Measured properties

According to lab measurements, K5Tl3O (Cmcm, 72 atoms per cell, 273 K, diffraction) has a unit-cell volume of 2383 Å³.

In the laboratory, Er2Te5O13 (P-1, Z = 2, diffraction) shows a unit-cell volume of 607.5 Å³.

In the laboratory, YCuP2 (Cmme, Z = 4, diffraction) shows a unit-cell volume of 274.1 Å³.

In the laboratory, NbAl3 (D0_22, I4/mmm, 8 atoms per cell) shows a unit-cell volume of 127 Å³.

In the laboratory, Ba3Si2As4 (C2/c, 36 atoms per cell, diffraction) shows a unit-cell volume of 1080 Å³.

According to lab measurements, Sm2Co7B3 (P6/mmm, Z = 2, diffraction) has a unit-cell volume of 288.6 Å³.

According to lab measurements, N2H12CuC6O4 (P21/c, 50 atoms per cell, 123 K, diffraction) has a unit-cell volume of 422.5 Å³.

According to lab measurements, Pu (bcc, Im-3m, 2 atoms per cell, high-temperature phase, above 750 K) has a unit-cell volume of 48.15 Å³.

In the laboratory, Cs2TeI6 (Fm-3m, Z = 4, 300 K, time-of-flight neutron powder diffraction) shows a unit-cell volume of 1605 Å³.

According to lab measurements, Eu3S4 (I-43d, Z = 4, diffraction) has a unit-cell volume of 620 Å³.

According to lab measurements, CsBa2SnS4Cl (P21/c, Z = 4, 153 K, diffraction) has a unit-cell volume of 1096 Å³.

According to lab measurements, LaBr2 (P63/mmc, Z = 2, diffraction) has a unit-cell volume of 202.2 Å³.